First-principles data

Formula, Symmetry, Case, Method, Remark, Result, experiment
LaAu2Zn, Cmcm, -, DFT-r2SCAN, -, density of states at the Fermi energy including spin-orbit interaction 0.66 per eV per atom, -
TiTaMo2 (0 0 1), #63, 4.5 Å film, r2SCAN+SOC, doubtful: it includes the strain energy of another functional's geometry, surface formation energy 2.63 J/m^2, -
In2Se3S2, #8, -, r2SCAN+D3(BJ), -, average electron effective mass 0.23 m_e, -
FeSbSe, #14, "O replacing Se, in the growth that favours it most", r2SCAN with HSE06 band edges, -, "defect formation energy ΔHD,q (q = +2, EF = EV) 0.54 eV; defect formation energy ΔHD,q (q = +1, EF = EV) 1.19 eV", -
Sc2TiNbN4, #10, -, DFT-r2SCAN, -, maximum ρλ over the transport axes 12.8 ×10⁻¹⁶ Ω m², -
LiMn11Ge11O33(CO3), #1, -, DFT-HSE06, -, density 4.52 g/cm³; E_compound − E_competing phases 37 meV/atom, -
VInO2, #166, -, DFT-HSE06, "doubtful: the cells may be in different spin or electronic states, so their differences needn't come from the stated change", atomic volume 12.9 Å³/atom, -
Li3Pd4Sb, I4/mmm, -, DFT-r2SCAN, -, small-sphere absorption in water over the 400–700 nm range 23 μm²/μm³; small-sphere absorption in water over the 700–1350 nm range 6.0 μm²/μm³, -
TiNbZn, #42, -, DFT-r2SCAN, -, mean combined spin moment of each Ti atom and the polarization it induces 0.63 μB, -
CaNiSn, #62, -, DFT-r2SCAN, -, lightness (L*) 72; CIE 1976 a* coordinate -5; b* (CIELAB color) -3; chroma in the CIE L*a*b* colour space 6, -
Hf2IrPtCu2Al2, #42, -, DFT-PBEsol, -, formation energy per atom -0.63 eV atom⁻¹, -
CoNiGa2Ge (10-10), #156, no spin, DFT-PBEsol, -, surface formation energy 1.42 J/m^2, -
TiNbFe2Ru2Sn2, #115, "double counting: fixed, bands: pbesol, kelvin: 600", PBEsol+DMFT at 600 K with a fixed double counting, -, relative DMFT spectral weight of the magnetic ions at the poorer gap edge (taken as 0 for no gap or a gap set by a wide band) 0.00 %, -
double perovskite LiBa2ReO6, Fm-3m, holes, r2SCAN + spin-orbit coupling, -, thermoelectric power (TEP) at 300 K with doping of 1e+18 per cubic centimetre 779 uV/K; thermoelectric power (TEP) at 300 K with doping of 1e+19 per cubic centimetre 580 uV/K; thermoelectric power (TEP) at 300 K with doping of 1e+20 per cubic centimetre 383 uV/K; thermoelectric power (TEP) at 300 K with doping of 1e+21 per cubic centimetre 192 uV/K, -
CoSn-type RhPb, -, -, revPBE+D3, -, formation energy per atom -0.01 eV atom⁻¹, "formation enthalpy -33 kJ/mol, or -0.171 eV/atom (high-temperature direct synthesis calorimetry)"
La3Ni4Ga2, C2/m, -, DFT-r2SCAN, -, ħω_p 2.9 eV; root-mean-square Fermi velocity 0.27 ×10⁶ m/s; logarithmic moment ωln of the Eliashberg function 10 meV; ħω̄_2 12 meV; λ⟨(ħω)²⟩ 110 meV²; λ-weighted median phonon energy 11 meV, -